Within MACE-MPA-0 (machine-learned potential), monoclinic CGe2Os2Y2 (space group C2/m) is found to have an average volume per atom of 17.7 Å3/atom.
beta-K2SO4-type O4SeTl2 was studied in rev-vdW-DF2, where its average volume per atom equals 18.9 Å3/atom. When it is measured, the volume is 18.84 Å³/atom (291 K, diffraction).
Within DFT-PBEsol, PtS (space group P42/m) (+0.75% biaxial strain in the (001) plane) is found to have an average volume per atom of 16.9 Å3/atom. In experiments on unstrained PtS (P42/mmc), the volume is 18.36 Å³/atom (diffraction).
Within DFT-r2SCAN, tetragonal Na2InNbO4 (sodium indium niobium oxide) (space group I-42m) is found to have an average volume per atom of 16.4 Å3/atom.